Simulation summary

compound & symmetry & system & theory & remark & result & lab value \\
\hline
LiGdCl4 & I41/a & - & r²SCAN & - & shear modulus 12.9 GPa; Young's modulus 35.1 GPa; Poisson ratio (ν) 0.36; density 3.68 g/cc; bulk modulus 41.9 GPa; A^U 2.3 & - \\
trigonal NiZnAsBr & P-3m1 & - & r²SCAN+rVV10 & - & ΔE$_f$ -0.48 eV atom⁻¹ & - \\
orthorhombic Ir$_2$In$_2$B & Immm & at 3 GPa & HSE06 & - & volume per atom 15.5 Å3/atom & - \\
Ti5PbSi2 & I4/mcm & - & SevenNet-0 (machine-learned potential) & without LO-TO splitting & ω$_{max}$(Γ) 433 cm^-1 & - \\
orthorhombic Li$_3$CuTe$_2$ & Ibam & - & r²SCAN & - & number of electrons in occupied 3d states per Cu atom 9.9; copper 3d band centre (filled states only, valence band top at zero) -2.04 eV; number of electrons in occupied 5s states per Te atom 1.8; tellurium 5s band centre (filled states only, valence band top at zero) -10.99 eV; number of electrons in occupied 5p states per Te atom 5.2; tellurium 5p band centre (filled states only, valence band top at zero) -2.51 eV & - \\
monoclinic Al$_3$BN$_2$P$_2$ & Cm & - & GGA-PBEsol & - & minimum optical phonon frequency ω$_{min}$ at the Γ point (imaginary modes negative) 141.7 cm^-1 & - \\
tetragonal SrAuF$_4$ & I4/mcm & - & r²SCAN & - & 1D u$_{rms}$(Sr) at 298 K 0.095 angstrom; 1D u$_{rms}$(Au) at 298 K 0.093 angstrom; 1D u$_{rms}$(F) at 298 K 0.125 angstrom & - \\
beta-TiBr3 & P63/mcm & at 3 GPa & r²SCAN+D3(BJ) & - & unit cell dimension a 6.272 angstrom; length of lattice vector c 5.790 angstrom; density 4.842 g/cc; average distance from each atom to its closest neighbor 2.533 angstrom; minimum first-shell coordination distance d$_{min}$ of Br 2.533 angstrom; longest Br–neighbour distance in the first coordination sphere 2.533 angstrom & TiBr3 (P63/mcm) at ambient pressure: a = 6.595, c = 6.095 Å (powder); TiBr3 (phase not stated) at ambient pressure: density = 4.24 g/cm³ (293 K, pycnometry) \\
Ba2SiSe4 & P21/m & Ba vacancy, site 2e at 0.3 0.25 0.58, in the growth that favours it most & r²SCAN+rVV10 with HSE06 band edges & - & defect formation energy E^f for a mid-gap Fermi level -0.20 eV & - \\
Re2SbO6 & C2/c & - & r²SCAN & - & Fermi-level DOS projected onto Re 5d orbitals (per eV per Re atom) 0.78; Fermi-level DOS projected onto Sb 5s orbitals (per eV per Sb atom) 0.004; Fermi-level DOS projected onto Sb 5p orbitals (per eV per Sb atom) 0.051; Fermi-level DOS projected onto O 2p orbitals (per eV per O atom) 0.089 & - \\
triclinic BaCaLaBiO$_6$ & P-1 & - & r²SCAN & - & ΔE$_f$ -2.56 eV atom⁻¹ & - \\
SrGaTaO5 & C2/c & - & r²SCANh & - & volume per atom 13.6 Å3/atom & - \\
orthorhombic CrPuS$_3$ & Pnma & - & r²SCAN & - & ΔE$_f$ -1.60 eV atom⁻¹ & - \\
monoclinic AgBi$_2$Se$_3$Cl & P2$_1$/m & vanadium substituting for Bi, site 2e at 0.53 0.25 0.34 & r²SCAN+rVV10 with HSE06 band edges & - & number of unpaired electrons in the +2 charge state 0.00; number of unpaired electrons in the +1 charge state 1; number of unpaired electrons in the 0 charge state 2; number of unpaired electrons in the -1 charge state 3 & - \\
tetragonal BeCdGe$_2$As$_4$ & I-4 & -1% uniaxial strain along [001] & r²SCAN & - & minimum optical phonon frequency ω$_{min}$ at the Γ point (imaginary modes negative) 70.48 cm^-1 & - \\
triclinic Bi$_2$Sb$_2$TeSe$_5$ & P-1 & - & r²SCAN+rVV10 & - & ΔE$_f$ -0.31 eV atom⁻¹ & - \\